MgZn₂O₃ (I4̄m2); RPBE+D3; calculated minimum direct band gap: 1.476 eV; vs observed: MgZn2O3 (alloy, P63mc): band gap = 3.99 eV (film, optical transmission)